Calculations on hexagonal Zr3O in P6_322 (ε_biax = +0.5% in the (0001) plane) with r2SCAN yield a density of states N(E) averaged over approximately E_F ± 0.2 eV of 0.631 states/eV per atom, an energy difference ΔE with respect to the unstrained lattice of 0.706 meV per atom and a ⟨σ_∥⟩ (tension positive) of 1.299 GPa.
Calculations on hexagonal LaIrZn in P-6m2 (+1.6% axial strain in the [1-100] direction) with rev-vdW-DF2 yield a density of states N(E) averaged over approximately E_F ± 0.2 eV of 0.500 states/eV per atom, a ⟨v_F⟩ of 4.150 10⁵ m/s, an energy difference ΔE with respect to the unstrained lattice of 0.347 meV per atom and a uniaxial tensile stress (negative in compression) of 0.170 GPa.
Calculations on a (001)-oriented orthorhombic Ti2NbCo3 surface in Imma (film thickness 11.7 Å) with r2SCAN yield a density of states N(E) averaged over approximately E_F ± 0.2 eV of 0.871 states/eV per atom.
With HSE06+D3(BJ), we obtain for Bi2Te3-type indium(III) telluride in R-3m (+1.5% axial strain in the [11-20] direction) a density of states N(E) averaged over approximately E_F ± 0.2 eV of 0.164 states/eV per atom, an energy difference ΔE with respect to the unstrained lattice of 1.404 meV per atom and a uniaxial tensile stress (negative in compression) of 1.004 GPa.
With PBEsol, we obtain for PdZn7 in Fm-3m a density of states N(E) averaged over approximately E_F ± 0.2 eV of 0.236 states/eV per atom.
Calculations on rhombohedral Y2TeS in R3m with PBEsol yield a density of states N(E) averaged over approximately E_F ± 0.2 eV of 0.177 states/eV per atom, a ⟨v_F⟩ of 3.364 10⁵ m/s, a Voigt–Reuss–Hill shear modulus of 50.11 GPa, an E_Hill of 125.3 GPa, a ΔE relative to P63/mmc of 16.80 meV per atom and a Poisson's ratio (Hill) of 0.250.
Calculations on tetragonal Mo2IrSi3 in P4/mmm with TM yield a density of states N(E) averaged over approximately E_F ± 0.2 eV of 0.622 states/eV per atom.
Calculations on tetragonal FeCo8 in I4/mmm with r2SCAN-L yield a density of states N(E) averaged over approximately E_F ± 0.2 eV of 0.934 states/eV per atom, a DOS spin polarization near E_F of -70.85 % and a highest spin magnetic moment among all atomic sites of 2.636 μB.
Calculations on orthorhombic AgTeS2 in Pmn2_1 (ε_biax = +1% in the (010) plane) with SCAN+rVV10 (remark: doubtful: the average over energy may be far from the value at the Fermi level itself, and can even change the other way) yield a density of states N(E) averaged over approximately E_F ± 0.2 eV of 0.178 states/eV per atom.
Calculations on orthorhombic Sc4PAs3 in Cmmm (uniaxial strain ∥ [010]: +3%, transverse dimensions constant) with HSE06 yield a density of states N(E) averaged over approximately E_F ± 0.2 eV of 0.077 states/eV per atom, an energy difference ΔE with respect to the unstrained lattice of 10.42 meV per atom and a uniaxial tensile stress (negative in compression) of 5.257 GPa.
Calculations on monoclinic IrMn3Ag2 in Pm (ε_biax = -1% in the (001) plane) with r2SCAN yield a density of states N(E) averaged over approximately E_F ± 0.2 eV of 0.516 states/eV per atom, a DOS spin polarization near E_F of -26.28 %, a highest spin magnetic moment among all atomic sites of 4.222 μB, an energy difference ΔE with respect to the unstrained lattice of 1.466 meV per atom and a ⟨σ_∥⟩ (tension positive) of -1.384 GPa.
With PBEsol, we obtain for tetragonal Sc2ZrGa in P4/mmm a density of states N(E) averaged over approximately E_F ± 0.2 eV of 0.956 states/eV per atom, a ⟨v_F⟩ of 2.815 10⁵ m/s, a Voigt–Reuss–Hill shear modulus of 46.44 GPa, an E_Hill of 116.7 GPa, a single-crystal elastic constant C11 of 128.4 GPa and a single-crystal elastic constant C12 of 45.67 GPa.
With LDA, we obtain for 3R-niobium diselenide (-0.5% axial strain in the [11-20] direction) a density of states N(E) averaged over approximately E_F ± 0.2 eV of 0.868 states/eV per atom, a ⟨v_F⟩ of 2.681 10⁵ m/s, an energy difference ΔE with respect to the unstrained lattice of 0.277 meV per atom and a uniaxial tensile stress (negative in compression) of -0.711 GPa.
Calculations on tetragonal CoPt3 in P4/nmm with r2SCAN yield a density of states N(E) averaged over approximately E_F ± 0.2 eV of 1.209 states/eV per atom, a DOS spin polarization near E_F of -32.23 % and a highest spin magnetic moment among all atomic sites of 2.056 μB. Experimentally, CoPt3 (Pm-3m) has an ordered moment of 1.64 μB (for Co, polarized neutron diffraction).
With SCAN, we obtain for tetragonal Hf5Pd3 in P4/mmm (fixed Hf5Ni3 cell) a density of states N(E) averaged over approximately E_F ± 0.2 eV of 0.674 states/eV per atom.
Calculations on tetragonal Mg2Sc2Li in I4/mmm with PBEsol+SOC yield a density of states N(E) averaged over approximately E_F ± 0.2 eV of 1.027 states/eV per atom.
With PBEsol, we obtain for ErCu2In in Fm-3m a density of states N(E) averaged over approximately E_F ± 0.2 eV of 2.020 states/eV per atom, a ⟨v_F⟩ of 1.480 10⁵ m/s, a DOS spin polarization near E_F of -78.90 % and a highest spin magnetic moment among all atomic sites of 2.606 μB.
With WC, we obtain for hexagonal MoIrSi in P-62m a density of states N(E) averaged over approximately E_F ± 0.2 eV of 0.900 states/eV per atom.
Calculations on cubic perovskite SrNbO3 with r2SCAN yield a density of states N(E) averaged over approximately E_F ± 0.2 eV of 0.241 states/eV per atom.
With PBEsol, we obtain for tetragonal ZnIn2 in I4/mcm a density of states N(E) averaged over approximately E_F ± 0.2 eV of 0.372 states/eV per atom, a Drude ħω_p (rms average over x, y and z) of 8.754 eV, a ħω_p,ab of 8.591 eV, a c-axis Drude plasma frequency of 9.069 eV, a bulk resistivity × MFP, directional mean of 8.997 10⁻¹⁶ Ω m² and a (ρλ)_ab of 9.441 10⁻¹⁶ Ω m².
Calculations on rhombohedral Zr2CO in R-3m with HISS+SOC yield a density of states N(E) averaged over approximately E_F ± 0.2 eV of 0.212 states/eV per atom and a ⟨v_F⟩ of 7.830 10⁵ m/s.
With AM05, we obtain for orthorhombic Cd2Ag3 in Immm (uniaxial strain ∥ [001]: -4.5%, transverse dimensions constant) a density of states N(E) averaged over approximately E_F ± 0.2 eV of 0.275 states/eV per atom, an energy difference ΔE with respect to the unstrained lattice of 20.72 meV per atom and a uniaxial tensile stress (negative in compression) of -8.425 GPa.
Calculations on Mn2Fe3Ni2 in I4mm (-1% biaxial strain in the (110) plane) with PBEsol (remark: doubtful: the cells may be in different spin or electronic states, so their differences needn't come from the stated change) yield a density of states N(E) averaged over approximately E_F ± 0.2 eV of 1.137 states/eV per atom, a DOS spin polarization near E_F of -19.20 %, a highest spin magnetic moment among all atomic sites of 2.256 μB and an energy difference ΔE with respect to the unstrained lattice of 1.885 meV per atom.
With HSE12s, we obtain for trigonal TaNbSi2C4 in P3m1 (ε_biax = -4.5% in the (10-10) plane) (remark: doubtful) a density of states N(E) averaged over approximately E_F ± 0.2 eV of 0.263 states/eV per atom.
Calculations on LaAuInGa2 in Imm2 with BLYP yield a density of states N(E) averaged over approximately E_F ± 0.2 eV of 0.416 states/eV per atom.
With PBEsol, we obtain for rhombohedral lanthanum ferrite (LaFeO3) in R-3c a density of states N(E) averaged over approximately E_F ± 0.2 eV of 0.556 states/eV per atom, a DOS spin polarization near E_F of -62.95 % and a highest spin magnetic moment among all atomic sites of 2.577 μB. Experiment gives LaFeO3 (Pnma) an ordered moment of 4.65 μB (for Fe, 43 K, neutron powder diffraction).
Calculations on tetragonal Sc2ZrZn3 in P4/mmm with HSE06 yield a density of states N(E) averaged over approximately E_F ± 0.2 eV of 0.517 states/eV per atom.
Calculations on tetragonal Co2IrSi3 in P4/mmm (fixed Ru2IrSi3 cell) with LDA yield a density of states N(E) averaged over approximately E_F ± 0.2 eV of 0.794 states/eV per atom and a highest spin magnetic moment among all atomic sites of 0.000 μB.
Calculations on tetragonal TiTa2W in P4/mmm (fixed TiTa2Cr cell) with AM05 yield a density of states N(E) averaged over approximately E_F ± 0.2 eV of 1.323 states/eV per atom and a ⟨v_F⟩ of 4.162 10⁵ m/s.
Calculations on cubic ScTaMoIr in F-43m (fixed TiTaMoIr cell) with r2SCAN yield a density of states N(E) averaged over approximately E_F ± 0.2 eV of 0.905 states/eV per atom, a ⟨v_F⟩ of 3.479 10⁵ m/s, a Voigt–Reuss–Hill shear modulus of 107.8 GPa, an E_Hill of 283.7 GPa, a single-crystal elastic constant C11 of 428.2 GPa and a single-crystal elastic constant C12 of 169.9 GPa.
Calculations on orthorhombic VNb2Cr2N5 in Imm2 with PBEsol yield a density of states N(E) averaged over approximately E_F ± 0.2 eV of 0.586 states/eV per atom, a DOS spin polarization near E_F of 15.08 % and a highest spin magnetic moment among all atomic sites of 2.162 μB.
With MS0, we obtain for tetragonal Ta2NbC2Si in I4mm a density of states N(E) averaged over approximately E_F ± 0.2 eV of 0.221 states/eV per atom.